DFT results

[HSE06] Sr2ZnMoO6 (P21/c, no. 14): calculated energy band gap = 3.66 eV; vs experimental value: Sr2ZnMoO6 (I4/m): band gap 2.7 eV (powder, diffuse reflectance)
[evGW@r²SCAN] ordered Ta1.5Nb0.5O5 (Cm, no. 8), (001) in-plane biaxial strain of -1.6%: calculated energy band gap = 4.35 eV
[HSE06] BaSnGe3O9 (P-6c2, no. 188): calculated energy band gap = 4.88 eV
[r²SCAN] Zr6ZnIn5 (Cmmm, no. 65): calculated energy band gap = 0.00 eV
[HSE06] Hf2TiGeC4 (P3m1, no. 156): calculated energy band gap = 1.67 eV
[r²SCAN+rVV10] Cs2InCmI6 (Fm-3m, no. 225): calculated energy band gap = 1.70 eV
[r²SCAN] Ir3Se6Br2 (R-3, no. 148): calculated energy band gap = 0.00 eV
[HSE06] Tl2NpSnS4 (P2/m, no. 10): calculated energy band gap = 0.80 eV
[HSE06] K2Mn2O3 (P21/c, no. 14): calculated energy band gap = 2.54 eV
[HSE06] Ni3PdAg (C2/c, no. 15): calculated energy band gap = 0.00 eV
[HSE06+D3(BJ)] BiSb3S4TeSe (Cm, no. 8): calculated energy band gap = 0.75 eV
[HSE06] MnHfF6 (R-3, no. 148): calculated energy band gap = 5.94 eV
[r²SCAN+rVV10] Rb3SbO4 (I-42m): calculated energy band gap = 2.95 eV
[HSE03] BaAuO2 (C2/m, no. 12): calculated energy band gap = 0.00 eV
[r²SCAN] La3AgSiSe7 (P63, no. 173): calculated energy band gap = 1.95 eV
[sX-LDA] WMo2Cr (F-43m, no. 216), biaxially strained by -2.25% in the (001) plane, cell otherwise fixed: calculated energy band gap = 0.00 eV
[HSE06] Cu2GeTe2Se (Imm2): calculated energy band gap = 0.00 eV
[optB88-vdW] CdSiN2 (I-42d, no. 122): calculated energy band gap = 1.79 eV
[r²SCAN] ordered Ag3PTe3.5S0.5 (Pm, no. 6) (remark: doubtful: the gap is so narrow that the bands may be crossed or inverted): calculated energy band gap = 0.12 eV
[r²SCAN] Sc3Pd2AuIn3 (P-62m, no. 189): calculated energy band gap = 0.00 eV
[LDA] Ba2ZnAl2 (Immm), (010) surface, 13.7 Å film: calculated energy band gap = 0.00 eV
[HSE06] ordered Mg0.5Cd0.5SnP2 (I-4, no. 82): calculated energy band gap = 1.67 eV
[HSE06] dinickel trioxide (Fdd2, no. 43): calculated energy band gap = 1.37 eV
[GW (G₀W₀@r²SCAN)] Na6CdCl8 (Fm-3m): calculated energy band gap = 7.29 eV
[rev-vdW-DF2] fluorite-type PtSn2 (Fm-3m): calculated energy band gap = 0.00 eV
[GGA-PBEsol] Pb2LaBiO6 (C2/m), on the lattice of Ba2LaBiO6: calculated energy band gap = 1.15 eV
[PBEsol+DMFT] RuNb3CrN5 (Imm2, no. 44): calculated energy band gap = 0.00 eV
[LC-ωPBE] Pb4Nb2O9 (P63/m, no. 176): calculated energy band gap = 8.66 eV
[HSE06] Al2PSb (R3m), at 2 GPa: calculated energy band gap = 0.90 eV
[HSE06+D3(BJ)] HfSnS4 (P3m1, no. 156), (0001) in-plane biaxial strain of +1.5%: calculated energy band gap = 1.98 eV
[HSE06] RbH4Cl (Pmmn, no. 59): calculated energy band gap = 6.54 eV
[r²SCAN+rVV10] CsTl2HgCl5 (I4/mcm, no. 140): calculated energy band gap = 2.26 eV